Calculated properties

Within HSE06, AgMo2AsS3 (Pm) is found to have a calculated electronic band gap of 1.3 eV.
ZnWSe4 (C2/c) (at 3 GPa) was studied in LDA, where its calculated electronic band gap equals 0.0 eV.
Within HSE06, Tl3Bi2ScTe6 (C2/m) is found to have a calculated electronic band gap of 1.0 eV.
Within HSE06, RbAg3Se2 (C2/m) is found to have a calculated electronic band gap of 0.8 eV.
Within r2SCAN, Ca3Zn4 (Immm) is found to have a calculated electronic band gap of 0.0 eV.
YAuO2 (P6_3/mmc) was studied in HSE06@PBE, where its calculated electronic band gap equals 3.5 eV.
Within CAM-B3LYP, ZnIn2Te4 (I-4) (on the r2SCAN+rVV10 structure) is found to have a calculated electronic band gap of 4.0 eV. Experimentally, ZnIn2Te4 (I-4) has a band gap of 1.4 eV (roughly, a direct gap, at an unstated temperature, by optical absorption).
Within HSE06, Ba2Mn2F11 (P3_2) is found to have a calculated electronic band gap of 2.8 eV.
WS2 (P-6m2) was studied in HSE06, where its calculated electronic band gap equals 1.9 eV. As measured, WS2 (P-6m2) has an optical gap of 2.0 eV (film, 1 layer, photoluminescence).
Cd2Hg3S2Te3 (R3m) was studied in r2SCAN+rVV10, where its calculated electronic band gap equals 0.0 eV.
LiP7 (I4_1/acd) was studied in HSE06, where its calculated electronic band gap equals 2.4 eV.
SrNiIO6 (C2) was studied in r2SCAN, where its calculated electronic band gap equals 0.7 eV.
Within LDA (VWN), ZnAg6Al (P-6m2) is found to have a calculated electronic band gap of 0.0 eV.
C4H6O2S2 (P-1) was studied in rev-vdW-DF2, where its calculated electronic band gap equals 2.4 eV.
CePtSi (P6_3/mmc) (lattice parameters set to CeNiSi values) was studied in HSE06, where its calculated electronic band gap equals 0.0 eV. Experimentally, unstrained CePtSi (I41md) has a band gap of 0 eV (a metal, no gap).
CoPd3 (P4/mmm) ((001) in-plane biaxial strain of +1%) was studied in HSE06, where its calculated electronic band gap equals 0.0 eV.
Within HSE06, Sc2S (P6_3mc) is found to have a calculated electronic band gap of 0.0 eV.
Within HSE06, Cs4Si4Te3Se7 (P213) is found to have a calculated electronic band gap of 2.6 eV.
Within HSE06, La2VN3 (C2/c) is found to have a calculated electronic band gap of 0.0 eV.
RhCo2Ni8 (C2/m) was studied in WC, where its calculated electronic band gap equals 0.0 eV.
C6H9N5O4 (P-1) was studied in HSE06, where its calculated electronic band gap equals 4.9 eV.
C15H30O4 (P1) was studied in HSE06, where its calculated electronic band gap equals 6.9 eV.
K2NaGaSb2 (Ibam) was studied in HSE06, where its calculated electronic band gap equals 1.1 eV.
Within HSE06, Na3GaAs2 (Ibam) is found to have a calculated electronic band gap of 1.5 eV.